crystal & symmetry & case & method & volume [Å³/atom] & observed \\
\hline
KMoSe2 & Cmmm & - & DFT-r2SCAN & 27 & - \\
BaSc2OF6 & Cmcm & - & DFT-r2SCAN & 14 & - \\
CsO3Cl & R3m & - & PBE+D3(BJ) & 20 & volume 19.67 Å³/atom (298 K, diffraction) \\
rhombohedral Sb & - & P = 0.5 GPa & PBEsol+D3 & 29 & Sb (R-3m) at ambient pressure: volume 29.96 Å³/atom (4 K, diffraction) \\
U3MnSb5 & P6_3/mcm & - & DFT-PBE & 24 & - \\
Pd2Cu2Au5In3 & P4/mmm & - & DFT-r2SCAN & 17 & - \\
ZnBe4Se5 & Imm2 & - & DFT-r2SCAN & 18 & - \\
MnCl3 & C2/c & - & r²SCAN+U & 22 & - \\